Simulation summary

* ordered Hf0.5Zr0.5O2 [Pc], Al_Hf-H_i associate, ordered alloy: PBE0 ε(+1/0) − E_v 0.90 eV, ε(0/-2) − E_v 4.79 eV
* IrTe2 (iridium ditelluride) [C2]: r²SCAN+rVV10 Ir 5d PDOS per atom integrated over occupied states 8.1, occupied Ir 5d band center relative to the Fermi level -2.96 eV, Te 5s PDOS per atom integrated over occupied states 1.9, occupied Te 5s band center relative to the Fermi level -11.72 eV, Te 5p PDOS per atom integrated over occupied states 4.0, occupied Te 5p band center relative to the Fermi level -3.61 eV
* SiGe [R-3m], +1.5% biaxial strain in the (0001) plane: B1WC calculated E_g^dir 0.998 eV
* Nd5Ge3C [P63/mcm]: r2SCAN bulk resistivity times mean free path along the axis where the product is largest 89.5 ×10⁻¹⁶ Ω m²
* columbite-type nickel niobate: r²SCAN+U lattice parameter a 14.085 angstrom, cell length b 5.701 angstrom, cell parameter along the c axis 5.021 angstrom; vs measured: a = 14.022, b = 5.675, c = 5.015 Å (diffraction, on the paper's own axes)
* C12H9BBr6MoN4O2 [P-1]: r²SCAN+rVV10 O 2p PDOS per atom integrated over occupied states 4.5, occupied O 2p band center relative to the valence band maximum -5.91 eV, N 2p PDOS per atom integrated over occupied states 3.3, occupied N 2p band center relative to the valence band maximum -6.05 eV, H 1s PDOS per atom integrated over occupied states 0.7, occupied H 1s band center relative to the valence band maximum -5.13 eV
* CrPb4Sb3O13 [R3m]: r²SCAN+U E(VB) − E(VB−1) in the spin channel of the valence-band maximum 0.05 eV
* VMoCoPt [Pmmm]: r2SCAN bulk modulus B_0 240 GPa